Computed values

## Sr (space group Fm-3m)
PET-OMAD-S (machine-learned potential) results
mean linear expansion coefficient α at 300 K: 23.61 ppm/K
Grüneisen constant γ at 300 K: 1.046
constant-pressure heat capacity at 300 K: 25.24 J/(mol K)
S at 298.15 K: 53.66 J/(mol K)
measured: linear thermal expansion coefficient = 22.5 10⁻⁶/K (298 K, CRC Handbook value), Grüneisen parameter = 1, heat capacity = 26.4 J/(mol K) (α, 300 K), standard entropy = 55 J/(mol K) (298 K)

## scandium platinum bismuth antimonide Sc4Pt4BiSb3 (space group P-43m)
r²SCAN results
mean linear expansion coefficient α at 300 K: 8.862 ppm/K
Grüneisen constant γ at 300 K: 1.772
constant-pressure heat capacity at 300 K: 288.0 J/(mol K)
S at 298.15 K: 425.8 J/(mol K)

## FeSi (space group Pm-3m)
PBEsol results
mean linear expansion coefficient α at 300 K: 9.027 ppm/K
Grüneisen constant γ at 300 K: 2.050
constant-pressure heat capacity at 300 K: 42.90 J/(mol K)
S at 298.15 K: 38.90 J/(mol K)
measured: FeSi (P213): linear thermal expansion coefficient = 13 10⁻⁶/K (298 K), heat capacity = 49.8 J/(mol K) (298 K), standard entropy = 44.7 J/(mol K) (298 K)

## Ge3C (space group Imm2)
PBEsol results
mean linear expansion coefficient α at 300 K: 5.103 ppm/K
Grüneisen constant γ at 300 K: 0.760
constant-pressure heat capacity at 300 K: 83.36 J/(mol K)
S at 298.15 K: 99.32 J/(mol K)

## Mn-Fe compound Mn3Fe (space group Pm-3m)
PBEsol results
mean linear expansion coefficient α at 300 K: 9.023 ppm/K
Grüneisen constant γ at 300 K: 2.178
constant-pressure heat capacity at 300 K: 97.84 J/(mol K)
S at 298.15 K: 112.80 J/(mol K)

## B4As3P (space group P-43m)
PET-OMAD-S (machine-learned potential) results
mean linear expansion coefficient α at 300 K: 3.255 ppm/K
Grüneisen constant γ at 300 K: 0.644
constant-pressure heat capacity at 300 K: 135.04 J/(mol K)
S at 298.15 K: 120.56 J/(mol K)

## copper aluminum indium selenide Cu2AlInSe4 (space group I-4)
PET-OMAD-S (machine-learned potential) results
mean linear expansion coefficient α at 300 K: 6.596 ppm/K
Grüneisen constant γ at 300 K: 0.744
constant-pressure heat capacity at 300 K: 188.72 J/(mol K)
S at 298.15 K: 299.28 J/(mol K)

## Pd-Al compound PdAl2 (space group Fm-3m)
PBEsol results
mean linear expansion coefficient α at 300 K: 9.645 ppm/K
Grüneisen constant γ at 300 K: 1.539
constant-pressure heat capacity at 300 K: 70.02 J/(mol K)
S at 298.15 K: 86.25 J/(mol K)

## rhodium silicide RhSi2 (space group Fm-3m)
PBEsol results
mean linear expansion coefficient α at 300 K: 7.347 ppm/K
Grüneisen constant γ at 300 K: 1.573
constant-pressure heat capacity at 300 K: 67.62 J/(mol K)
S at 298.15 K: 77.88 J/(mol K)

## ZrAl2B6 (space group R-3m)
PET-OMAD-S (machine-learned potential) results
mean linear expansion coefficient α at 300 K: 7.358 ppm/K
Grüneisen constant γ at 300 K: 1.491
constant-pressure heat capacity at 300 K: 144.36 J/(mol K)
S at 298.15 K: 111.42 J/(mol K)

## Mg2Si2As3P (space group C2)
PBEsol results
mean linear expansion coefficient α at 300 K: 2.600 ppm/K
Grüneisen constant γ at 300 K: 0.313
constant-pressure heat capacity at 300 K: 175.44 J/(mol K)
S at 298.15 K: 224.40 J/(mol K)

## tantalum arsenide TaAs (space group I41md)
PBEsol results
mean linear expansion coefficient α at 300 K: 5.933 ppm/K
Grüneisen constant γ at 300 K: 1.503
constant-pressure heat capacity at 300 K: 46.70 J/(mol K)
S at 298.15 K: 60.66 J/(mol K)

## gamma-CuI (space group F-43m), pressure: 1 GPa
PBEsol results
mean linear expansion coefficient α at 300 K: 11.14 ppm/K
Grüneisen constant γ at 300 K: 1.174
constant-pressure heat capacity at 300 K: 49.00 J/(mol K)
S at 298.15 K: 87.66 J/(mol K)
measured: CuI (F-43m) at ambient pressure: linear thermal expansion coefficient = 19.2 10⁻⁶/K, heat capacity = 54.8 J/(mol K), standard entropy = 96.6 J/(mol K) (298.15 K, from the low-temperature data reported by King et al.)

## indium nitride InN
r²SCAN results
mean linear expansion coefficient α at 300 K: 3.552 ppm/K
Grüneisen constant γ at 300 K: 0.720
constant-pressure heat capacity at 300 K: 39.04 J/(mol K)
S at 298.15 K: 45.08 J/(mol K)
measured: linear thermal expansion coefficient = 3.8 10⁻⁶/K (wurtzite, 298 K), heat capacity = 41.87 J/(mol K) (wurtzite, 300 K), standard entropy = 43.5 J/(mol K) (hexagonal, 298 K)

## post-perovskite CaRuO3
r²SCAN results
remark: doubtful: a missing or small moment may come from starting with too little spin, or none
mean linear expansion coefficient α at 300 K: 8.426 ppm/K
Grüneisen constant γ at 300 K: 1.500
constant-pressure heat capacity at 300 K: 101.70 J/(mol K)
S at 298.15 K: 93.70 J/(mol K)

## CuAlSe2 (space group P42/m)
r²SCAN results
mean linear expansion coefficient α at 300 K: -3.502 ppm/K
linear thermal expansivity normal to the c-axis at 300 K: -1.872 ppm/K
c-axis coefficient of thermal expansion (CTE) at 300 K: -6.761 ppm/K
Grüneisen constant γ at 300 K: -0.091
constant-pressure heat capacity at 300 K: 91.72 J/(mol K)
S at 298.15 K: 149.64 J/(mol K)

## magnesium silver platinum antimonide Mg2AgPtSb2 (space group P-4m2)
PBEsol results
mean linear expansion coefficient α at 300 K: 12.97 ppm/K
Grüneisen constant γ at 300 K: 1.716
constant-pressure heat capacity at 300 K: 146.58 J/(mol K)
S at 298.15 K: 221.28 J/(mol K)

## Ti-Ir compound TiIr3 (space group R-3m)
PBEsol results
mean linear expansion coefficient α at 300 K: 6.552 ppm/K
Grüneisen constant γ at 300 K: 2.287
constant-pressure heat capacity at 300 K: 97.32 J/(mol K)
S at 298.15 K: 130.68 J/(mol K)

## alpha-Cr
PBEsol results
mean linear expansion coefficient α at 300 K: 6.289 ppm/K
Grüneisen constant γ at 300 K: 1.612
constant-pressure heat capacity at 300 K: 22.54 J/(mol K)
S at 298.15 K: 22.08 J/(mol K)
measured: linear thermal expansion coefficient = 6.2 10⁻⁶/K (298 K, wrought), Grüneisen parameter = 1.19, heat capacity = 23.35 J/(mol K) (A2 (bcc), 298 K), standard entropy = 23.77 J/(mol K)

## Fe (space group Fm-3m), pressure: 5 GPa
PET-OMAD-S (machine-learned potential) results
mean linear expansion coefficient α at 300 K: 10.78 ppm/K
Grüneisen constant γ at 300 K: 2.742
constant-pressure heat capacity at 300 K: 23.10 J/(mol K)
S at 298.15 K: 24.11 J/(mol K)
measured: Fe (Im-3m) at ambient pressure: linear thermal expansion coefficient = 11.76 10⁻⁶/K (298 K), heat capacity = 25.2 J/(mol K) (Armco iron), standard entropy = 27.15 J/(mol K) (298 K, heat capacity); Fe (bcc, Im-3m) at ambient pressure: Grüneisen parameter = 1.67 (293 K)

## aluminum gallium nitride Al3GaN4 (space group Cm)
PBEsol results
mean linear expansion coefficient α at 300 K: 3.091 ppm/K
Grüneisen constant γ at 300 K: 0.747
constant-pressure heat capacity at 300 K: 127.68 J/(mol K)
S at 298.15 K: 95.68 J/(mol K)

## aluminum gallium nitride AlGa3N4 (space group P-43m)
PBEsol results
mean linear expansion coefficient α at 300 K: 3.656 ppm/K
Grüneisen constant γ at 300 K: 0.825
constant-pressure heat capacity at 300 K: 137.44 J/(mol K)
S at 298.15 K: 119.04 J/(mol K)

## Ru-Al-Sn compound Ru4Al3Sn (space group Im-3m)
r²SCAN results
mean linear expansion coefficient α at 300 K: 8.015 ppm/K
Grüneisen constant γ at 300 K: 1.948
constant-pressure heat capacity at 300 K: 187.04 J/(mol K)
S at 298.15 K: 216.32 J/(mol K)

## chalcopyrite AgGaS2 (space group I-42d)
PBEsol results
mean linear expansion coefficient α at 300 K: 5.479 ppm/K
Grüneisen constant γ at 300 K: 0.660
constant-pressure heat capacity at 300 K: 91.20 J/(mol K)
S at 298.15 K: 136.12 J/(mol K)
measured: linear thermal expansion coefficient = 3.33 10⁻⁶/K (chalcopyrite, 301 K, average over axes, X-ray powder diffraction), heat capacity = 97.6 J/(mol K) (292 K), standard entropy = 145.1 J/(mol K) (298 K, EMF)

## half-Heusler MgCuSb
PBEsol results
mean linear expansion coefficient α at 300 K: 15.80 ppm/K
Grüneisen constant γ at 300 K: 1.756
constant-pressure heat capacity at 300 K: 73.02 J/(mol K)
S at 298.15 K: 102.63 J/(mol K)

## aluminum boride AlB2 (space group P6/mmm)
r²SCAN results
mean linear expansion coefficient α at 300 K: 9.483 ppm/K
Grüneisen constant γ at 300 K: 1.734
constant-pressure heat capacity at 300 K: 48.09 J/(mol K)
S at 298.15 K: 35.19 J/(mol K)
measured: heat capacity = 43.64 J/(mol K) (AlB2 type), standard entropy = 34.73 J/(mol K) (298.15 K)

## Y-Al compound YAl (space group Pm-3m)
r²SCAN results
mean linear expansion coefficient α at 300 K: 12.16 ppm/K
Grüneisen constant γ at 300 K: 1.467
constant-pressure heat capacity at 300 K: 47.88 J/(mol K)
S at 298.15 K: 65.98 J/(mol K)

## Sc6BCSn2 (space group Fm-3m)
r²SCAN results
mean linear expansion coefficient α at 300 K: 8.431 ppm/K
Grüneisen constant γ at 300 K: 1.319
constant-pressure heat capacity at 300 K: 220.2 J/(mol K)
S at 298.15 K: 264.6 J/(mol K)

## BeSiP2 (space group I-42d)
PBEsol results
mean linear expansion coefficient α at 300 K: 3.542 ppm/K
Grüneisen constant γ at 300 K: 0.553
constant-pressure heat capacity at 300 K: 75.00 J/(mol K)
S at 298.15 K: 67.48 J/(mol K)

## rock-salt LaSe (space group Fm-3m)
PET-OMAD-S (machine-learned potential) results
mean linear expansion coefficient α at 300 K: 7.625 ppm/K
Grüneisen constant γ at 300 K: 1.326
constant-pressure heat capacity at 300 K: 48.90 J/(mol K)
S at 298.15 K: 83.92 J/(mol K)
measured: heat capacity = 11.757 cal/(mol K) (298 K), standard entropy = 19.4 cal/(mol K) (298 K)

## Al4CuIr (space group I422)
PET-OMAD-S (machine-learned potential) results
mean linear expansion coefficient α at 300 K: 13.29 ppm/K
Grüneisen constant γ at 300 K: 1.954
constant-pressure heat capacity at 300 K: 141.42 J/(mol K)
S at 298.15 K: 187.62 J/(mol K)

## mercury aluminum indium selenide HgAlInSe4 (space group I-4)
PBEsol results
mean linear expansion coefficient α at 300 K: 7.968 ppm/K
Grüneisen constant γ at 300 K: 0.533
constant-pressure heat capacity at 300 K: 165.34 J/(mol K)
S at 298.15 K: 282.10 J/(mol K)